Benchmark for ZrNiSn half-Heusler

### Thermal expansion at 300 K
| source | value | notes |
|---|---|---|
| GGA-PBEsol | 8.065 10⁻⁶/K | calculated |
| PET-OMAD-S (machine-learned potential) | 9.203 10⁻⁶/K | calculated |
| measured | 12.1 10⁻⁶/K | 313 to 963 K, dilatometry |
| measured | 11 10⁻⁶/K | 323 to 673 K, high-temperature X-ray diffraction |

### Young's modulus
| source | value | notes |
|---|---|---|
| r²SCAN | 202 GPa | calculated |
| GGA-PBEsol | 199.4 GPa | calculated |
| LDA | 211 GPa | calculated |
| revPBE | 176 GPa | calculated |
| rev-vdW-DF2 | 188 GPa | calculated |
| HSE06+D3 | 228 GPa | calculated |
| B3LYP | 184 GPa | calculated |
| PBE0 | 209 GPa | calculated |
| GGA-PBE | 183 GPa | calculated |
| MACE-MPA-0+D3(BJ) (machine-learned potential) | 184.1 GPa | calculated |
| LAK | 189 GPa | calculated |
| HSE06 | 206 GPa | calculated |
| RPBE | 174 GPa | calculated |
| optB86b-vdW | 190 GPa | calculated |
| measured | 214 GPa | half-Heusler, polycrystal, PECS sintered, RUS |
| measured | 187.7 GPa | half-Heusler, polycrystal, hot-pressed, RUS |
| measured | 241.1 GPa | half-Heusler, polycrystal, hot-pressed, nanoindentation |

### Density
| source | value | notes |
|---|---|---|
| GGA-PBE | 7.67 g/cm³ | calculated |
| r2SCAN+rVV10 | 7.88 g/cm³ | calculated |
| GGA-PBEsol | 7.978 g/cm³ | calculated |
| HSE06 | 7.88 g/cm³ | calculated |
| r2SCANh | 7.87 g/cm³ | calculated |
| r²SCAN | 7.81 g/cm³ | calculated |
| measured | 7.81 g/cm³ | MgAgAs type, X-ray density, X-ray powder diffraction |

### Band gap
| source | value | notes |
|---|---|---|
| mTASK, on the r2SCAN structure | 0.74 eV | calculated |
| LDA | 0.53 eV | calculated |
| r²SCAN | 0.61 eV | calculated |
| mBJ, on the r2SCAN structure | 0.47 eV | calculated |
| GLLB-SC, on the r2SCAN structure | 0.54 eV | calculated |
| GW (G0W0 from LDA) | 0.89 eV | calculated |
| PBE0 | 1.20 eV | calculated |
| GGA-PBEsol | 0.50 eV | calculated |
| TASK | 0.72 eV | calculated |
| TASK, on the r2SCAN structure | 0.72 eV | calculated |
| RPBE | 0.50 eV | calculated |
| r2SCAN's gap plus its shift to 300 K, by r2SCAN's harmonic phonons, and in part a learned potential's expansion of a structure that it relaxed and DFT didn't, on the r2SCAN structure | 0.54 eV | calculated |
| an optimally tuned hybrid with spin-orbit coupling, on the r2SCAN structure | 0.64 eV | calculated |
| GGA-PBE | 0.51 eV | calculated |
| measured | 0.45 eV | half-Heusler, single crystal, optical reflectivity with Kramers-Kronig analysis |
| measured | 0.5 eV | half-Heusler, single crystal, angle-resolved photoemission spectroscopy |
| measured | 0.46 eV | activation of high-temperature resistivity |

### Lattice constant a
| source | value | notes |
|---|---|---|
| PBE+D3 | 6.084 Å | calculated |
| GGA-PBEsol | 6.07 Å | calculated |
| revPBE+D3 | 6.059 Å | calculated |
| LDA | 6.015 Å | calculated |
| HSE06 | 6.096 Å | calculated |
| revPBE | 6.183 Å | calculated |
| r²SCAN | 6.115 Å | calculated |
| vdW-DF3-opt2 | 6.105 Å | calculated |
| GGA-PBE | 6.15 Å | calculated |
| HSEsol | 6.044 Å | calculated |
| PBE0 | 6.094 Å | calculated |
| r2SCANh | 6.098 Å | calculated |
| HSE06+D3 | 6.01 Å | calculated |
| LAK | 6.216 Å | calculated |
| measured | 6.115 Å | powder X-ray diffraction |
| measured | 6.109 Å | neutron powder diffraction |
| measured | 6.113 Å | MgAgAs type, X-ray powder diffraction |
| measured | 6.113 Å | high-resolution synchrotron powder diffraction |

### Poisson's ratio
| source | value | notes |
|---|---|---|
| RPBE | 0.246 | calculated |
| r2SCANh | 0.243 | calculated |
| r2SCAN+D4 | 0.245 | calculated |
| rVV10 | 0.253 | calculated |
| r²SCAN | 0.246 | calculated |
| vdW-DF-cx | 0.255 | calculated |
| optB86b-vdW | 0.255 | calculated |
| BLYP | 0.254 | calculated |
| GGA-PBE | 0.25 | calculated |
| GGA-PBEsol | 0.253 | calculated |
| LAK | 0.235 | calculated |
| HSE06 | 0.244 | calculated |
| PBE0 | 0.243 | calculated |
| LDA | 0.257 | calculated |
| measured | 0.249 | half-Heusler, polycrystal, RUS |
| measured | 0.262 | half-Heusler, polycrystal, RUS |

### Lattice thermal conductivity at 300 K
| source | value | notes |
|---|---|---|
| PET-MAD-S 1.6 (machine-learned potential) | 14.28 W/(m K) | calculated |
| r²SCAN | 18 W/(m K) | calculated |
| GGA-PBEsol | 16.91 W/(m K) | calculated |
| Boltzmann equation in the hybrid HSE06, by the Boltzmann equation in HSE06 | 18.15 W/(m K) | calculated |
| Boltzmann equation in r2SCAN | 17.89 W/(m K) | calculated |
| Boltzmann equation in r2SCAN+rVV10 | 18.44 W/(m K) | calculated |
| Boltzmann equation in PET-MAD, on a structure that the potential relaxed and DFT didn't, by the Boltzmann equation in a learned potential | 14.3 W/(m K) | calculated |
| measured | 11.14 W/(m K) | thermal conductivity, half-Heusler, 298 K |
| measured | 8.8 W/(m K) | thermal conductivity, 300 K |

### Debye temperature
| source | value | notes |
|---|---|---|
| GGA-PBE | 381.7 K | calculated |
| PET-OMAD-S (machine-learned potential) | 369 K | calculated |
| MACE-MPA-0+D3(BJ) (machine-learned potential) | 374.5 K | calculated |
| SevenNet-0 (machine-learned potential) | 247.9 K | calculated |
| BLYP | 359.3 K | calculated |
| WC | 393.6 K | calculated |
| GGA-PBEsol | 393.9 K | calculated |
| r²SCAN | 397.7 K | calculated |
| measured | 398 K | from elastic constants, speeds of sound |

### Direct gap
| source | value | notes |
|---|---|---|
| r2SCANh | 1.52 eV | calculated |
| PBE0, on the r2SCAN structure | 1.85 eV | calculated |
| GW (G0W0 from LDA) | 1.37 eV | calculated |
| GW (G0W0 from PBE) | 1.63 eV | calculated |
| PBE0 | 1.84 eV | calculated |
| r²SCAN | 1.16 eV | calculated |
| GGA-PBEsol | 0.86 eV | calculated |
| HSE06 | 1.23 eV | calculated |
| LDA | 0.88 eV | calculated |
| GGA-PBE | 0.91 eV | calculated |
| CAM-B3LYP, on the r2SCAN structure | 3.50 eV | calculated |
| LAK, on the r2SCAN structure | 1.33 eV | calculated |
| HSE06, on the r2SCAN structure | 1.23 eV | calculated |
| HSE06 with spin-orbit coupling, on the r2SCAN structure | 1.08 eV | calculated |
| measured | 1.0 eV | smallest direct gap, half-Heusler, single crystal, optical reflectivity with Kramers-Kronig analysis |

### Shear modulus
| source | value | notes |
|---|---|---|
| r2SCAN+rVV10 | 83 GPa | calculated |
| vdW-DF3-opt2 | 75.5 GPa | calculated |
| LDA | 83.8 GPa | calculated |
| MACE-MPA-0+D3(BJ) (machine-learned potential) | 70.99 GPa | calculated |
| revPBE+D3 | 81.8 GPa | calculated |
| LAK | 76.4 GPa | calculated |
| SevenNet-0 (machine-learned potential) | 30.05 GPa | calculated |
| PBE0 | 84 GPa | calculated |
| rev-vdW-DF2 | 74.9 GPa | calculated |
| GGA-PBEsol | 79.58 GPa | calculated |
| HSE06 | 82.8 GPa | calculated |
| vdW-DF2 | 59.6 GPa | calculated |
| rVV10 | 70 GPa | calculated |
| r²SCAN | 81 GPa | calculated |
| measured | 75.1 GPa | half-Heusler, isotropic polycrystal, printed as c44, RUS |